HSE06 with spin–orbit coupling run on MgSeO4 (Pnma, orthorhombic), hole-type charge carriers finished: Seebeck coefficient at 900 K (doping 1e+18 per cm³) = 806 μV/K, Seebeck coefficient at 900 K (doping 1e+19 per cm³) = 608 μV/K, Seebeck coefficient at 900 K (doping 1e+20 per cm³) = 410 μV/K, Seebeck coefficient at 900 K (doping 1e+21 per cm³) = 215 μV/K
r2SCAN run on AlIn3O6 (R-3, rhombohedral) finished: highest polar longitudinal frequency = 685 cm-1
MS-PBEl run on UAsS (I4/mmm, tetragonal) finished: magnetic moment = 0.73 μB per atom; vs measured: UAsS (P4/nmm): saturation moment per atom 0.39 μB (4.2 K, spontaneous moment from easy-axis magnetisation)
r2SCAN+U run on NiSb2O6 (P42/mnm, tetragonal), neutral V_Ni, under nickel-rich conditions finished: change of net moment = 0.0 μB
r2SCAN run on AgRhBa2(0001) surface (P63/mmc, hexagonal) finished: adsorption energy of whole N2 in r2SCAN = -0.42 eV
WC run on AuAsTe4 (C2/m, monoclinic), -1.5% uniaxial deformation along [100] finished: density of states within about 0.2 eV of the Fermi level = 0.482 states/eV per atom, energy relative to the unstrained cell = 0.740 meV/atom, uniaxial stress, positive in tension = -0.623 GPa
r2SCAN run on CaRh3ZnSi (P-6m2) finished: mean Bader basin volume (Ca) = 13.8 Å³, mean Bader basin volume (Rh) = 20.4 Å³, mean Bader basin volume (Zn) = 12.5 Å³, mean Bader basin volume (Si) = 11.8 Å³
PBEsol run on Zn2Rh4TiGe (P4/mmm, tetragonal) finished: lowest optical phonon at the zone centre (negative if imaginary) = 123.0 cm⁻¹, resistivity from phonons at 300 K (in the basal plane) = 14.04 μΩ cm, resistivity from phonons at 300 K (along c) = 10.33 μΩ cm, electron-phonon coupling constant λ = 0.152, electrons' mean free path at 300 K = 18.00 nm